Computed values

At the r2SCAN, harmonic level, monoclinic AlLi<sub>3</sub>F<sub>6</sub> (C2) shows a lowest optical phonon at Γ (negative if imaginary) by r2SCAN of 71 cm⁻¹, a highest phonon at Γ without the LO shift by r2SCAN of 633 cm⁻¹, a lowest phonon among the waves that double the cell (negative if imaginary) by r2SCAN of 54 cm⁻¹, a most imaginary phonon (negative, or 0 if there is none) by r2SCAN of 0 cm⁻¹, a top of the phonon spectrum by r2SCAN of 729 cm⁻¹ and a mean phonon frequency by r2SCAN of 348 cm⁻¹.
According to r2SCAN, harmonic, triclinic TaLu<sub>3</sub>O<sub>7</sub> (P-1) has a lowest optical phonon at Γ (negative if imaginary) by r2SCAN of 56 cm⁻¹, a highest phonon at Γ without the LO shift by r2SCAN of 915 cm⁻¹, a lowest phonon among the waves that double the cell (negative if imaginary) by r2SCAN of -45 cm⁻¹, a most imaginary phonon (negative, or 0 if there is none) by r2SCAN of -45 cm⁻¹ and a top of the phonon spectrum by r2SCAN of 915 cm⁻¹.
At the r2SCAN, harmonic level, LuPt2In (Fm-3m) shows a lowest optical phonon at Γ (negative if imaginary) by r2SCAN of 62 cm⁻¹, a highest phonon at Γ without the LO shift by r2SCAN of 141 cm⁻¹, a lowest phonon among the waves that double the cell (negative if imaginary) by r2SCAN of 14 cm⁻¹, a frequency of the most imaginary phonon by r2SCAN (negative, or 0 if there is none) of -28 cm⁻¹ and a top of the phonon spectrum by r2SCAN of 159 cm⁻¹.
According to r2SCAN, harmonic, rhombohedral Ac<sub>2</sub>PI (R-3m) has a lowest optical phonon at Γ (negative if imaginary) by r2SCAN of 73 cm⁻¹, a highest phonon at Γ without the LO shift by r2SCAN of 276 cm⁻¹, a lowest phonon among the waves that double the cell (negative if imaginary) by r2SCAN of 33 cm⁻¹, a most imaginary phonon (negative, or 0 if there is none) by r2SCAN of 0 cm⁻¹, a top of the phonon spectrum by r2SCAN of 278 cm⁻¹ and a mean phonon frequency by r2SCAN of 119 cm⁻¹.
At the r2SCAN, harmonic level, orthorhombic ZnCu<sub>2</sub>SiO<sub>4</sub> (C222) (element: Cu) shows a lowest optical phonon at Γ (negative if imaginary) by r2SCAN of 91 cm⁻¹, a highest phonon at Γ without the LO shift by r2SCAN of 929 cm⁻¹, a lowest phonon among the waves that double the cell (negative if imaginary) by r2SCAN of 39 cm⁻¹, a top of the phonon spectrum by r2SCAN of 1013 cm⁻¹, a mean phonon frequency by r2SCAN of 394 cm⁻¹ and a ratio of the lowest phonon gap's upper edge to its lower (1 if there is no gap) by r2SCAN of 1.02.
In experiments on V2ZrO7 (Pa-3), the highest zone-centre phonon is 1023 cm⁻¹ (powder, 295 K, Raman). According to r2SCAN, harmonic, rhombohedral V<sub>2</sub>ZrO<sub>7</sub> (R-3) has a lowest optical phonon at Γ (negative if imaginary) by r2SCAN of 74 cm⁻¹, a highest phonon at Γ without the LO shift by r2SCAN of 1018 cm⁻¹, a lowest phonon among the waves that double the cell (negative if imaginary) by r2SCAN of 7 cm⁻¹, a most imaginary phonon (negative, or 0 if there is none) by r2SCAN of 0 cm⁻¹, a top of the phonon spectrum by r2SCAN of 1045 cm⁻¹ and a mean phonon frequency by r2SCAN of 390 cm⁻¹.
At the r2SCAN, harmonic level, hexagonal LaFrO<sub>2</sub> (P6<sub>3</sub>/mmc) shows a lowest optical phonon at Γ (negative if imaginary) by r2SCAN of 31 cm⁻¹, a highest phonon at Γ without the LO shift by r2SCAN of 425 cm⁻¹, a lowest phonon among the waves that double the cell (negative if imaginary) by r2SCAN of 17 cm⁻¹, a most imaginary phonon (negative, or 0 if there is none) by r2SCAN of 0 cm⁻¹, a top of the phonon spectrum by r2SCAN of 452 cm⁻¹ and a mean phonon frequency by r2SCAN of 184 cm⁻¹.
At the r2SCAN+rVV10, harmonic level, orthorhombic BiSbS<sub>2</sub>Cl<sub>2</sub> (Pmc2<sub>1</sub>) shows a lowest optical phonon at Γ (negative if imaginary) by r2SCAN of 28 cm⁻¹, a highest phonon at Γ without the LO shift by r2SCAN of 337 cm⁻¹, a lowest phonon among the waves that double the cell (negative if imaginary) by r2SCAN of 17 cm⁻¹, a most imaginary phonon (negative, or 0 if there is none) by r2SCAN of 0 cm⁻¹, a top of the phonon spectrum by r2SCAN of 337 cm⁻¹ and a mean phonon frequency by r2SCAN of 158 cm⁻¹.
According to r2SCAN+rVV10, harmonic, rhombohedral PaRbSe<sub>3</sub> (R-3m) (element: Rb) has a lowest optical phonon at Γ (negative if imaginary) by r2SCAN of -15 cm⁻¹, a highest phonon at Γ without the LO shift by r2SCAN of 272 cm⁻¹, a lowest phonon among the waves that double the cell (negative if imaginary) by r2SCAN of -17 cm⁻¹, a most imaginary phonon (negative, or 0 if there is none) by r2SCAN of -17 cm⁻¹ and a top of the phonon spectrum by r2SCAN of 287 cm⁻¹.
According to r2SCAN, harmonic, hexagonal RaCO<sub>3</sub> (P6<sub>3</sub>mc) has a lowest optical phonon at Γ (negative if imaginary) by r2SCAN of 68 cm⁻¹, a highest phonon at Γ without the LO shift by r2SCAN of 1437 cm⁻¹, a lowest phonon among the waves that double the cell (negative if imaginary) by r2SCAN of 46 cm⁻¹, a most imaginary phonon (negative, or 0 if there is none) by r2SCAN of 0 cm⁻¹, a top of the phonon spectrum by r2SCAN of 1530 cm⁻¹ and a mean phonon frequency by r2SCAN of 496 cm⁻¹.
At the r2SCAN+rVV10, harmonic level, Cs2TeI4Br2 (I4/mmm) shows a lowest optical phonon at Γ (negative if imaginary) by r2SCAN of -11 cm⁻¹, a highest phonon at Γ without the LO shift by r2SCAN of 182 cm⁻¹, a lowest phonon among the waves that double the cell (negative if imaginary) by r2SCAN of 18 cm⁻¹, a most imaginary phonon (negative, or 0 if there is none) by r2SCAN of -11 cm⁻¹ and a top of the phonon spectrum by r2SCAN of 208 cm⁻¹.
According to r2SCAN, harmonic, half-Heusler FeTaSb (element: Sb) has a lowest optical phonon at Γ (negative if imaginary) by r2SCAN of 182 cm⁻¹, a highest phonon at Γ without the LO shift by r2SCAN of 276 cm⁻¹, a lowest phonon among the waves that double the cell (negative if imaginary) by r2SCAN of 101 cm⁻¹, a most imaginary phonon (negative, or 0 if there is none) by r2SCAN of 0 cm⁻¹, a top of the phonon spectrum by r2SCAN of 360 cm⁻¹ and a mean phonon frequency by r2SCAN of 195 cm⁻¹.
According to r2SCAN, harmonic, cubic OsMnGdH<sub>6</sub> (F-43m) (element: H) has a lowest optical phonon at Γ (negative if imaginary) by r2SCAN of 82 cm⁻¹, a highest phonon at Γ without the LO shift by r2SCAN of 1920 cm⁻¹, a lowest phonon among the waves that double the cell (negative if imaginary) by r2SCAN of 43 cm⁻¹, a most imaginary phonon (negative, or 0 if there is none) by r2SCAN of 0 cm⁻¹, a top of the phonon spectrum by r2SCAN of 1920 cm⁻¹ and a mean phonon frequency by r2SCAN of 714 cm⁻¹.
According to r2SCAN+rVV10, harmonic, LuAgTe2 (P-3m1) has a lowest optical phonon at Γ (negative if imaginary) by r2SCAN of 50 cm⁻¹, a highest phonon at Γ without the LO shift by r2SCAN of 143 cm⁻¹, a lowest phonon among the waves that double the cell (negative if imaginary) by r2SCAN of 29 cm⁻¹, a most imaginary phonon (negative, or 0 if there is none) by r2SCAN of 0 cm⁻¹, a top of the phonon spectrum by r2SCAN of 164 cm⁻¹ and a mean phonon frequency by r2SCAN of 89 cm⁻¹.
According to r2SCAN+rVV10, harmonic, tetragonal CdCuCsTe<sub>2</sub> (I-4m2) (element: Cu) has a lowest optical phonon at Γ (negative if imaginary) by r2SCAN of 26 cm⁻¹, a highest phonon at Γ without the LO shift by r2SCAN of 157 cm⁻¹, a lowest phonon among the waves that double the cell (negative if imaginary) by r2SCAN of 9 cm⁻¹, a most imaginary phonon (negative, or 0 if there is none) by r2SCAN of 0 cm⁻¹, a top of the phonon spectrum by r2SCAN of 166 cm⁻¹ and a mean phonon frequency by r2SCAN of 78 cm⁻¹.
According to r2SCAN, harmonic, trigonal Sc<sub>3</sub>BN (P3m1) has a lowest optical phonon at Γ (negative if imaginary) by r2SCAN of 139 cm⁻¹, a highest phonon at Γ without the LO shift by r2SCAN of 597 cm⁻¹, a lowest phonon among the waves that double the cell (negative if imaginary) by r2SCAN of 54 cm⁻¹, a most imaginary phonon (negative, or 0 if there is none) by r2SCAN of 0 cm⁻¹, a top of the phonon spectrum by r2SCAN of 597 cm⁻¹ and a mean phonon frequency by r2SCAN of 311 cm⁻¹.